formula  symmetry  system  observed  functional  remark  result
IrCuAl2  P-6m2, No. 187  -  -  LDA  without LO-TO splitting  top optical phonon 359 cm⁻¹
CsLuS2  R-3m  -  -  DD-r2SCANH with spin-orbit coupling  -  theoretical band gap 3.64 eV
HfTa4VO3  Pmn21, No. 31  -  -  PBE  -  energy of formation -1.47 eV per atom
ordered Ga0.75Al0.25P  R3m, No. 160  -  -  PBEsol  -  elastic constant C13 41.90 GPa; elastic constant C33 173.4 GPa; elastic constant C44 45.35 GPa; Poisson's ratio (Hill average) 0.250; Vickers hardness (empirical estimate) 7.746 GPa; longitudinal speed of sound in a polycrystal 6.449 km/s
NaCl-type cesium fluoride  -  -  -  self-consistent phonons (a learned potential corrected by r2SCAN+rVV10, on DFT's structure as the potential relaxed it when warm)  -  vibrational free energy at 300 K by SCPH in a potential corrected to r2SCAN -59.2 meV per atom; anharmonicity σ at 300 K by SCPH as relaxed by a learned potential corrected to r2SCAN+rVV10 0.37
yttrium monosulfide  Fm-3m, No. 225  lattice fixed to that of YSe  unstrained YS (Fm-3m): bulk modulus = 96.95 GPa  r²SCAN  -  bulk modulus 56 GPa
Mg6SbPN2  P4/mmm, No. 123  -  -  HSE06  -  theoretical band gap 1.79 eV
TiMoC  R3m  -  -  PBEsol  -  volume 12.4 Å³ per atom
TlBa2NbO6  Fm-3m, No. 225  -  -  HSE06  -  volume 14.8 Å³ per atom
zinc-blende InP  F-43m  +1% uniaxial strain along [111]  unstrained InP (F-43m): volume = 25.27 Å³/atom (diffraction)  PET-OMat-S+D3(BJ) (machine-learned potential)  -  volume 25.7 Å³ per atom
NaLaSnSe4  P21, No. 4  -  -  HSE06  -  theoretical band gap 2.53 eV
KAgBr2  P2/m  -  -  r2SCAN+rVV10  -  density 3.92 g/cm³; cohesive energy 2.90 eV/atom